r2SCAN run on Dy3CuGeS7 (P6_3) finished: highest phonon frequency ω_max = 438 cm-1, maximum ω_LO(Γ) = 438 cm-1, mean vibrational frequency = 203 cm-1, Debye temperature from the mean phonon frequency = 390 K, largest gap in the phonon spectrum = 33 cm-1, zero-point vibrational energy = 37.8 meV/atom
r2SCAN run on CuMgO2 (Cmme) finished: highest phonon frequency ω_max = 577 cm-1, maximum ω_LO(Γ) = 577 cm-1, mean vibrational frequency = 340 cm-1, Debye temperature from the mean phonon frequency = 652 K, largest gap in the phonon spectrum = 0 cm-1, zero-point vibrational energy = 63.3 meV/atom
r²SCAN+rVV10 run on KAlTe2 (I4/mcm) finished: highest phonon frequency ω_max = 361 cm-1, mean vibrational frequency = 142 cm-1, Debye temperature from the mean phonon frequency = 273 K, largest gap in the phonon spectrum = 104 cm-1, zero-point vibrational energy = 26.5 meV/atom, constant-volume specific heat (Cv, 298 K) = 0.294 J/(g K)
r2SCAN run on Ag6TeF12 (R-3) (remark: has imaginary modes; may be too low, without LO-TO splitting) finished: highest phonon frequency ω_max = 421 cm-1
r2SCAN run on zircon-type ErVO4 finished: highest phonon frequency ω_max = 979 cm-1, maximum ω_LO(Γ) = 974 cm-1, mean vibrational frequency = 387 cm-1, Debye temperature from the mean phonon frequency = 743 K, largest gap in the phonon spectrum = 267 cm-1, zero-point vibrational energy = 72.1 meV/atom
r2SCAN run on Ca2YAgS4 (P2/m) finished: highest phonon frequency ω_max = 343 cm-1, maximum ω_LO(Γ) = 343 cm-1, mean vibrational frequency = 175 cm-1, Debye temperature from the mean phonon frequency = 336 K, largest gap in the phonon spectrum = 0 cm-1, zero-point vibrational energy = 32.6 meV/atom
r2SCAN run on V2Cu3Sb4 (P6_3/mmc) finished: highest phonon frequency ω_max = 307 cm-1, mean vibrational frequency = 145 cm-1, Debye temperature from the mean phonon frequency = 278 K, largest gap in the phonon spectrum = 0 cm-1, zero-point vibrational energy = 27.0 meV/atom, constant-volume specific heat (Cv, 298 K) = 0.274 J/(g K)
r2SCAN run on Li3BO3 (P21/c) finished: highest phonon frequency ω_max = 1403 cm-1, maximum ω_LO(Γ) = 1403 cm-1, mean vibrational frequency = 521 cm-1, Debye temperature from the mean phonon frequency = 999 K, largest gap in the phonon spectrum = 270 cm-1, zero-point vibrational energy = 96.8 meV/atom
r2SCAN run on K2SO3 (P-3m1) finished: highest phonon frequency ω_max = 1024 cm-1, maximum ω_LO(Γ) = 1024 cm-1, mean vibrational frequency = 327 cm-1, Debye temperature from the mean phonon frequency = 628 K, largest gap in the phonon spectrum = 314 cm-1, zero-point vibrational energy = 60.9 meV/atom
r2SCAN run on Fe6Ge2Si (P-62m) finished: highest phonon frequency ω_max = 478 cm-1, mean vibrational frequency = 216 cm-1, Debye temperature from the mean phonon frequency = 414 K, largest gap in the phonon spectrum = 109 cm-1, zero-point vibrational energy = 40.2 meV/atom, constant-volume specific heat (Cv, 298 K) = 0.398 J/(g K)
r²SCAN+rVV10 run on BaSrMgSe3 (Pnma) finished: highest phonon frequency ω_max = 332 cm-1, maximum ω_LO(Γ) = 332 cm-1, mean vibrational frequency = 137 cm-1, Debye temperature from the mean phonon frequency = 263 K, largest gap in the phonon spectrum = 90 cm-1, zero-point vibrational energy = 25.5 meV/atom
r2SCAN run on YCuIn (P-62m) finished: highest phonon frequency ω_max = 198 cm-1, mean vibrational frequency = 125 cm-1, Debye temperature from the mean phonon frequency = 240 K, largest gap in the phonon spectrum = 0 cm-1, zero-point vibrational energy = 23.3 meV/atom, constant-volume specific heat (Cv, 298 K) = 0.271 J/(g K)
r2SCAN run on BaCeN2 (P6_3/mmc) finished: highest phonon frequency ω_max = 493 cm-1, mean vibrational frequency = 204 cm-1, Debye temperature from the mean phonon frequency = 392 K, largest gap in the phonon spectrum = 0 cm-1, zero-point vibrational energy = 38.0 meV/atom, constant-volume specific heat (Cv, 298 K) = 0.296 J/(g K)
r²SCAN+U run on perovskite RbUO3 finished: highest phonon frequency ω_max = 790 cm-1, maximum ω_LO(Γ) = 676 cm-1, mean vibrational frequency = 243 cm-1, Debye temperature from the mean phonon frequency = 466 K, largest gap in the phonon spectrum = 276 cm-1, zero-point vibrational energy = 45.2 meV/atom
r2SCAN run on BaLa2O4 (Cmcm) finished: highest phonon frequency ω_max = 525 cm-1, maximum ω_LO(Γ) = 525 cm-1, mean vibrational frequency = 222 cm-1, Debye temperature from the mean phonon frequency = 426 K, largest gap in the phonon spectrum = 0 cm-1, zero-point vibrational energy = 41.3 meV/atom
r²SCAN+rVV10 run on ordered SbTe0.5Se2.5 (Cmcm) (remark: has imaginary modes; may be too low, without LO-TO splitting) finished: highest phonon frequency ω_max = 224 cm-1
r2SCAN run on Rb2PdF6 (P6_3mc) finished: highest phonon frequency ω_max = 624 cm-1, maximum ω_LO(Γ) = 624 cm-1, mean vibrational frequency = 246 cm-1, Debye temperature from the mean phonon frequency = 472 K, largest gap in the phonon spectrum = 239 cm-1, zero-point vibrational energy = 45.7 meV/atom
r2SCAN run on KZnBe3F9 (P-6c2) finished: highest phonon frequency ω_max = 993 cm-1, mean vibrational frequency = 378 cm-1, Debye temperature from the mean phonon frequency = 725 K, largest gap in the phonon spectrum = 74 cm-1, zero-point vibrational energy = 70.3 meV/atom, constant-volume specific heat (Cv, 298 K) = 0.856 J/(g K)
r2SCAN run on Ba3SrF8 (I4/mmm) finished: highest phonon frequency ω_max = 351 cm-1, maximum ω_LO(Γ) = 351 cm-1, mean vibrational frequency = 189 cm-1, Debye temperature from the mean phonon frequency = 362 K, largest gap in the phonon spectrum = 28 cm-1, zero-point vibrational energy = 35.1 meV/atom
r2SCAN run on Zr5Sn3B (P6_3/mcm) finished: highest phonon frequency ω_max = 514 cm-1, mean vibrational frequency = 187 cm-1, Debye temperature from the mean phonon frequency = 359 K, largest gap in the phonon spectrum = 188 cm-1, zero-point vibrational energy = 34.8 meV/atom, constant-volume specific heat (Cv, 298 K) = 0.251 J/(g K)
r²SCAN+rVV10 run on Ca(ClO2)2 (Ccce) finished: highest phonon frequency ω_max = 891 cm-1, maximum ω_LO(Γ) = 891 cm-1, mean vibrational frequency = 342 cm-1, Debye temperature from the mean phonon frequency = 656 K, largest gap in the phonon spectrum = 398 cm-1, zero-point vibrational energy = 63.6 meV/atom
r2SCAN run on FeRuP4 (P2/m) finished: highest phonon frequency ω_max = 497 cm-1, mean vibrational frequency = 320 cm-1, Debye temperature from the mean phonon frequency = 614 K, largest gap in the phonon spectrum = 0 cm-1, zero-point vibrational energy = 59.5 meV/atom, constant-volume specific heat (Cv, 298 K) = 0.434 J/(g K)
r2SCAN run on Cs2HgF4 (I4/mmm) finished: highest phonon frequency ω_max = 425 cm-1, maximum ω_LO(Γ) = 383 cm-1, mean vibrational frequency = 132 cm-1, Debye temperature from the mean phonon frequency = 252 K, largest gap in the phonon spectrum = 0 cm-1, zero-point vibrational energy = 24.5 meV/atom
r²SCAN+rVV10 run on 1T-Ta2CS2 finished: highest phonon frequency ω_max = 631 cm-1, mean vibrational frequency = 298 cm-1, Debye temperature from the mean phonon frequency = 571 K, largest gap in the phonon spectrum = 193 cm-1, zero-point vibrational energy = 55.3 meV/atom, constant-volume specific heat (Cv, 298 K) = 0.234 J/(g K)
r2SCAN run on CaB2S4 (Cccm) finished: highest phonon frequency ω_max = 801 cm-1, mean vibrational frequency = 357 cm-1, Debye temperature from the mean phonon frequency = 684 K, largest gap in the phonon spectrum = 143 cm-1, zero-point vibrational energy = 66.4 meV/atom, constant-volume specific heat (Cv, 298 K) = 0.702 J/(g K)
r2SCAN run on Al2SbO6 (P4_2/mnm) (remark: may be too low, without LO-TO splitting) finished: highest phonon frequency ω_max = 790 cm-1
r2SCAN run on RbZn(SO4)Cl (P21/c) finished: highest phonon frequency ω_max = 1271 cm-1, maximum ω_LO(Γ) = 1271 cm-1, mean vibrational frequency = 387 cm-1, Debye temperature from the mean phonon frequency = 742 K, largest gap in the phonon spectrum = 310 cm-1, zero-point vibrational energy = 72.0 meV/atom
r²SCAN+rVV10 run on B2H6 (P2_1/c) finished: highest phonon frequency ω_max = 2701 cm-1, maximum ω_LO(Γ) = 2701 cm-1, mean vibrational frequency = 1173 cm-1, Debye temperature from the mean phonon frequency = 2249 K, largest gap in the phonon spectrum = 487 cm-1, zero-point vibrational energy = 218.1 meV/atom
r2SCAN run on kotulskite (PdTe) (P63/mmc) finished: highest phonon frequency ω_max = 176 cm-1, mean vibrational frequency = 100 cm-1, Debye temperature from the mean phonon frequency = 192 K, largest gap in the phonon spectrum = 0 cm-1, zero-point vibrational energy = 18.6 meV/atom, constant-volume specific heat (Cv, 298 K) = 0.209 J/(g K) [experiment: Debye temperature = 213 K (NiAs-type hexagonal, single crystal, calorimetric, low-temperature specific heat)]
r2SCAN run on VSi2 (Fddd) finished: highest phonon frequency ω_max = 483 cm-1, mean vibrational frequency = 311 cm-1, largest gap in the phonon spectrum = 0 cm-1
r²SCAN+rVV10 run on Ba2GaSnAs (P2_1/m) (remark: may be too low, without LO-TO splitting) finished: highest phonon frequency ω_max = 269 cm-1
r2SCAN run on RbLaF4 (Pnma) finished: highest phonon frequency ω_max = 411 cm-1, maximum ω_LO(Γ) = 411 cm-1, mean vibrational frequency = 203 cm-1, Debye temperature from the mean phonon frequency = 389 K, largest gap in the phonon spectrum = 0 cm-1, zero-point vibrational energy = 37.7 meV/atom